Calculated properties

r2SCAN shifted to the HSE06 gap run on Sb2O3 in P212121 finished: long-wavelength limit of the optical refractive index n_∞ = 2.14, optical dielectric constant = 4.58, refractive index at a wavelength of 589 nm = 2.23, optical anisotropy Δn in the long-wavelength limit = 0.029, birefringence Δn at 589 nm = 0.038, reciprocal dispersive power = 18 [observed: Sb2O3 (valentinite): refractive index = 2.35 (biaxial crystal); Sb2O3 (valentinite, Pccn): size of the birefringence = 0.17 (single crystal)]
r2SCAN shifted to the HSE06 gap run on Sn(PO4)(OH) in P-1 finished: long-wavelength limit of the optical refractive index n_∞ = 1.65, optical dielectric constant = 2.73, refractive index at a wavelength of 589 nm = 1.67, optical anisotropy Δn in the long-wavelength limit = 0.032, birefringence Δn at 589 nm = 0.032, reciprocal dispersive power = 64
r2SCAN+DMFT at 600 K with a fixed double counting run on Fe6Rh2Pt in P-3m1, double counting: fixed, bands: r2scan, kelvin: 600 finished: magnetic-ion PDOS normalized to the total DOS at the poorer DMFT gap edge (0 when the gap is absent or determined by a wide band) = 0.00 %, DMFT lasting moment m averaged over the Fe sites = 2.42 Bohr magnetons
r²SCAN run on MnCuGa2 in P4/mmm finished: magnetic moment at the Mn site = 3.36 Bohr magnetons, magnetic moment at the Cu site = -0.05 Bohr magnetons, magnetic moment at the Ga site = -0.09 Bohr magnetons
r²SCAN run on YAu4In in P4/mmm finished: ε_2^inter(3 eV) = 8.9, ε_2^inter(5 eV) = 5.8
GGA-PBEsol run on Hf3ZrC2N2 in C2/m, (010) face, thickness t = 4.9 Å finished: D(E) averaged from about 0.2 eV below to about 0.2 eV above E_F = 0.419 states/eV per atom
PET-OMAD-S (machine-learned potential) run on TaNb2AsP2 in Imm2 finished: formation enthalpy = -0.95 eV per atom
r²SCAN run on Sc6Sb3As2Te in C2/m finished: plasma energy = 2.95 eV, Fermi velocity v_F (rms) = 5.79 ×10⁵ m/s, resistivity–mean free path product (ρλ) = 33.9 ×10⁻¹⁶ Ω m², lowest plasma frequency ω_p = 2.54 eV, max. plasma freq. = 3.25 eV, resistivity–mean free path product along the best axis = 28.9 ×10⁻¹⁶ Ω m²
r2SCAN+rVV10 run on KIO2Cl2 in Cmcm finished: oxygen electric field gradient (V_zz) = 15.7 ×10²¹ V/m², asymmetry parameter η of the O EFG tensor = 0.07, magnitude of the O quadrupole coupling constant = 9.74 MHz, highest NQR transition frequency for O = 2.92 MHz
TASK run on Sb4N6Se in Pnnm finished: effective mass of electrons = 0.42 mₑ
r²SCAN run on Rb2CmTe3O12 in C2/m finished: VB1–VB2 splitting in the spin channel of the VBM = 0.30 eV
r2SCAN+rVV10 run on K2ZrSe3 in Cmcm finished: potassium electric field gradient (V_zz) = -1.32 ×10²¹ V/m², asymmetry parameter η of the K EFG tensor = 0.73, magnitude of the K quadrupole coupling constant = 1.93 MHz, highest NQR transition frequency for K = 1.05 MHz, zirconium electric field gradient (V_zz) = 3.06 ×10²¹ V/m², asymmetry parameter η of the Zr EFG tensor = 0.88
r²SCAN run on LuTa7O19 in P-6c2 finished: DOS effective mass m_d* of the conduction band = 11 mₑ, effective density of states in the conduction band at 300 K = 9.5e+20 per cm³, energy distance from the lowest conduction band to the next = 0.00 eV, hole mass = 7.0 mₑ, density of states effective mass of holes = 8.1 mₑ, valence band effective density of states N_v at 300 K = 5.8e+20 per cm³
GFN1-xTB (tight binding) run on ordered Ge0.75Si0.25 in Pmma finished: volume = 23.7 Å³ per atom
HISS run on PdAg2 in Pnma, (001) surface, 18.1 Å film (remark: doubtful) finished: WF = 4.46 eV
r2SCAN with HSE06's shift run on amorphous Zr58La42 oxide (remark: a learned potential made the glass) finished: calculated Tauc-plot optical bandgap = 5.193 eV, refractive index (633 nm) = 2.120
r²SCAN run on Li2EuSiO4 in P3_121 finished: energy above the ground-state hull = 0.0 meV atom⁻¹, cohesive energy E_c = 5.53 eV per atom, mass per unit volume = 4.77 g/cm3
r2SCAN+rVV10 shifted to the HSE06 gap run on CsBaLaCl6 in P-31c finished: ordinary refractive index at 589 nm = 1.62, n_c(589 nm) = 1.59
r²SCAN run on BaCa2LaNi in P4/mmm finished: nickel electric field gradient (V_zz) = 11.0 ×10²¹ V/m², asymmetry parameter η of the Ni EFG tensor = 0.00, magnitude of the Ni quadrupole coupling constant = 43.1 MHz, highest NQR transition frequency for Ni = 21.6 MHz
r²SCAN run on Ca2PtCuAl4 in Amm2 finished: average volume of calcium atoms by Bader partitioning = 14.1 Å³, average volume of platinum atoms by Bader partitioning = 38.1 Å³, average volume of copper atoms by Bader partitioning = 27.2 Å³, average volume of aluminum atoms by Bader partitioning = 15.6 Å³
r2SCAN + SOC run on SrGdCrO4 in I4mm finished: Cr orbital moment for magnetization along [1 −1 0] = -0.023 Bohr magnetons, m_L(Cr) with spins along the c direction = -0.021 Bohr magnetons
r²SCAN run on Ba3SrY8Cu4O20 in Pm finished: volume = 13.6 Å³ per atom
r²SCAN run on RuAu7 in Fm-3m, same cell size and shape as RuIr7 finished: D(E) averaged from about 0.2 eV below to about 0.2 eV above E_F = 0.610 states/eV per atom, largest local magnetic moment (spin contribution) = 0.000 Bohr magnetons
HSE run on rutile PtO2 in P42/mnm finished: calculated band gap = 0.65 eV [observed: PtO2 (P-3m1): band gap = 1.3 eV (film, optical)]
r²SCAN run on YCo2Si2 in I4/mmm finished: plasma energy ħω_p = 4.1 eV, r.m.s. band velocity at the Fermi level = 0.47 ×10⁶ m/s, ω_log = 27 meV, ħω̄_2 = 32 meV, electron-phonon coupling constant λ times mean square phonon energy = 180 meV², median phonon energy weighted by α²F(ω)/ω = 26 meV
r²SCAN run on YNiIn in Pnma finished: density of states at the Fermi level = 0.58 per eV per atom
r2SCAN+rVV10 run on P63/mmc Mg(0001) on P6/mmm NbB2(0001), fit 3 finished: work per unit area to separate the interface into two free surfaces = 3.05 J/m^2, shortest nearest-neighbour distance across the interface = 2.43 angstrom, contact potential difference (CPD) = -2.58 eV
r2SCAN+rVV10 shifted to the HSE06 gap run on NaBaGaSe3 in Pnma finished: calculated offset of the absorption onset above the band gap = 0.30 eV, direct optical absorption onset E_onset at 10 μm⁻¹ = 3.80 eV, direct contribution to the absorption coefficient at 589 nm = 0.00 per μm, ideal solar cell efficiency for a 0.5 μm thick absorber with direct absorption only = 4.3 %
r2SCAN shifted to the HSE06 gap run on Ba4Ti3O10 in Fmm2 finished: direct optical absorption onset E_onset at 1 μm⁻¹ = 4.26 eV, calculated offset of the absorption onset above the band gap = 0.42 eV, direct optical absorption onset E_onset at 10 μm⁻¹ = 4.42 eV, direct contribution to the absorption coefficient at 589 nm = 0.00 per μm, ideal solar cell efficiency for a 0.5 μm thick absorber with direct absorption only = 0.0 %
r2SCAN+D3(BJ) run on CAl4Cl6O in R3m finished: mass per unit volume = 1.844 g/cm3, average nearest-neighbour interatomic distance = 1.946 angstrom, lattice constant a = 12.45 angstrom, c = 7.016 angstrom, average Al-site bond length (first coordination sphere) = 2.237 angstrom
DFT-LDA run on In2Ni3As in R-3m finished: D(E) averaged from about 0.2 eV below to about 0.2 eV above E_F = 0.496 states/eV per atom
r²SCAN run on HfTi in Cmcm finished: CIELAB lightness L* = 81, color coordinate a* = 1, b* coordinate in CIELAB colour space = 3, C* = 3